Compound, Symmetry, System, Theory, Remark, Result, lab value
Y2NiAg, Amm2, -, r2SCAN, -, Y 4d projected DOS at the Fermi level (states/eV per Y atom) 0.75; Ni 3d projected DOS at the Fermi level (states/eV per Ni atom) 0.26; Ag 4d projected DOS at the Fermi level (states/eV per Ag atom) 0.035, -
sodium beryllium sulfide (Na6BeS4), P6_3mc, calculated at 300 K, r2SCAN, -, lattice contribution to the thermal conductivity parallel to a 2.0 W/mK; b-axis lattice thermal conductivity 2.0 W/mK; κ_ph ∥ c 2.1 W/mK, -
La-Pd-Cu-Al compound La2Pd4CuAl3, P-4m2, -, r2SCAN, -, Cu NQCC (absolute value) 10.2 MHz; highest zero-field quadrupole resonance frequency of the Cu nuclei 5.12 MHz, -
ZrTi3Sb2As2, P3m1, -, r2SCAN, -, ⟨q_Bader⟩(Zr) 1.53 e; ⟨q_Bader⟩(Ti) 1.38 e; ⟨q_Bader⟩(Sb) -1.17 e; ⟨q_Bader⟩(As) -1.66 e, -
wurtzite zinc selenide, P6_3mc, native selenium interstitial, r2SCAN with HSE06 band edges, -, (1+/0) thermodynamic transition level above the valence band edge 0.49 eV; (1+/0) thermodynamic transition level below the conduction band edge 1.96 eV, -
LaMnGeO5, P-1, -, r2SCAN+U, -, average Bader volume per La atom 17.9 Å³; average Bader volume per Mn atom 8.1 Å³; average Bader volume per Ge atom 7.8 Å³; average Bader volume per O atom 13.6 Å³, -
V-W-Ir compound VW2Ir9, P4/mmm, -, r2SCAN, -, formation enthalpy -0.38 eV per atom, -
C14H12O2, P-1, -, r2SCAN+rVV10, -, m_h* (21° from a*) 4.1 mₑ; effective hole mass 5° away from the [110] direction 10 mₑ; out-of-plane hole effective mass (⊥ ab) 45 mₑ, -
copper tin gallium oxide (CuSn2GaO4), C2/m, uniaxial strain ε = +1% along [001], HSE12s, -, min. optical phonon freq. at Γ (imag. as negative) 80.19 cm-1, -
Hf4V3C3Cl8, P-3m1, -, r2SCAN, -, magnetic moment 0.00 μB/atom, -
yttrium silver gallium sulfide (YAg2GaS4), P1, "gallium monovacancy, Wyck. 1a, frac. coords. 0.43 0.55 0.52, most defect-favoring growth limit", r2SCAN with HSE06 band edges, further charges may be stable, formation energy at the VBM for charge state +1 0.83 eV; formation energy at the VBM for charge state -1 1.29 eV; formation energy at the VBM for charge state -2 2.09 eV; formation energy at the VBM for charge state -3 3.08 eV, -
hafnium aluminum oxide (Hf3AlO), Cmcm, -, r2SCAN, -, shortest Hf–O distance 2.25 Å; shortest Hf–Al distance 2.79 Å, -
Mg0.754Ca0.246S, Fm-3m, random solid solution, r2SCAN, -, formation enthalpy -1.84 eV per atom, -
Mg5Rh2Ir, I4/mmm, -, r2SCAN, -, density of states at the Fermi level 0.34 per eV per atom, -
copper indium selenide (Cu5InSe4), Pc, -, r2SCAN+rVV10, -, calculated density 6.32 g/cc; energy above the convex hull of competing phases 46 meV atom⁻¹; cohesive energy per atom 3.67 eV per atom; N(E_F) 0.09 per eV per atom, -
Ca3In4Ge2, P-62m, -, r2SCAN, -, Ca 3d projected DOS at the Fermi level (states/eV per Ca atom) 0.30; In 5s projected DOS at the Fermi level (states/eV per In atom) 0.12; In 5p projected DOS at the Fermi level (states/eV per In atom) 0.29; Ge 4s projected DOS at the Fermi level (states/eV per Ge atom) 0.078; Ge 4p projected DOS at the Fermi level (states/eV per Ge atom) 0.28, -
Ti-V-Co-Bi compound TiVCo2Bi2, P-4m2, in the TiVCo2Sb2 lattice, PBEsol, -, min. optical phonon freq. at Γ (imag. as negative) 57.79 cm-1, -
AgZnPS4, Pna2_1, -, HSE06, -, computed smallest direct gap 3.47 eV; computed electronic band gap E_g with SOC included 3.39 eV, "optical gap = 2.76 eV (at an unstated temperature), band gap = 2.76 eV (powder, optical gap)"
bismuth indium sulfide (BiInS3), P2_1/m, (010) in-plane biaxial strain of -0.8%, DD-RSH-CAM, -, computed E_g (direct) 2.414 eV, "BiInS3 (Pnma): band gap = 1.3 eV (film, 500 nm, optical absorption)"
V-Mn-Ru compound V2MnRu5, I4/mmm, -, r2SCAN, -, spectral reflectance R(λ) at 450 nm 68 %; spectral reflectance R(λ) at 550 nm 68 %; spectral reflectance R(λ) at 633 nm 68 %; spectral reflectance R(λ) at 650 nm 68 %, -
barium gallium rhodium oxide (Ba5GaRh2O11), Pnma, -, r2SCAN, -, absolute difference between majority- and minority-spin VBM energies 0.34 eV; spin splitting between the conduction band edges 2.07 eV, -
Y-Ni-Cd compound YNi4Cd, F-43m, -, r2SCAN, -, computed bandgap energy 0.00 eV, -
potassium bismuth chromium chloride (KBiCrCl6), C2/c, -, r2SCAN+U+rVV10, -, E_above_hull 46 meV atom⁻¹; calculated density 3.22 g/cc; ΔH_f (incl. SOC) -1.410 eV per atom, -
YB3O6 (yttrium metaborate), C2, -, r2SCAN, -, computed bandgap energy 5.61 eV, -